triclinic C14H17NO3 [P-1] by r2SCAN+rVV10 => electron mass (at 14° from the normal to the bc plane) 2.6 m_e, electron mass (at 13° from b) 7.8 m_e
rhombohedral BiSbTe3 [R3m], electrons by r2SCAN with spin–orbit coupling (remark: The undoped crystal's own electrons and holes change the coefficient by 10 μV/K or more up to 10¹⁹ per cm³ at 300 K, up to 10¹⁹ at 600 K and up to 10²⁰ at 900 K, and the second set's often at heavier doping and lower temperature too. Those values, of which some even have their sign reversed, hang on the gap, and on giving electrons and holes the same relaxation time. r2SCAN usually makes a gap too narrow. HSE06 gives these bands a gap of 0.06 eV) => highest power factor over relaxation time (300 K) 6.7 ×10¹⁰ W/(m K² s), highest power factor over relaxation time (600 K) 22 ×10¹⁰ W/(m K² s), highest power factor over relaxation time (900 K) 47 ×10¹⁰ W/(m K² s)
orthorhombic RaSbO2Br [Cmcm] by r2SCAN => energy above hull 0.0 meV/atom, cohesive energy 4.36 eV/atom, density 6.38 g/cm³, formation energy with spin-orbit coupling -2.145 eV/atom
perovskite SrIrO3 [Pnma], dilute Pt solute by r2SCAN (remark: it replaces Ir) => heat of solution at saturation 0.65 eV, change of volume 1.6 Å³ per solute atom
η-Cu2In by r2SCAN => lattice constant a 4.416 Å, lattice constant c 5.297 Å, density 8.981 g/cm³, mean distance to the nearest neighbour 2.583 Å [lab value: a = 4.27, c = 5.24 Å (NiAs type, composition may deviate from nominal)]
TaCoRh [C2/m], -1% biaxial strain in the (001) plane by r2SCAN => longest distance from Rh to its first shell of neighbours 2.766 Å, strain normal to the (001) plane 0.897 %
tetragonal zinc diarsenide [I41/amd] by r2SCAN+rVV10 => formation energy -0.1 eV/atom [lab value: ZnAs2 (P21/c): formation enthalpy -73.61 kJ/mol (emf of a molten-salt cell)]
cubic PdAgAuBi [F-43m] by r2SCAN => interband ε2 (3 eV) 15, interband ε2 (5 eV) 5.3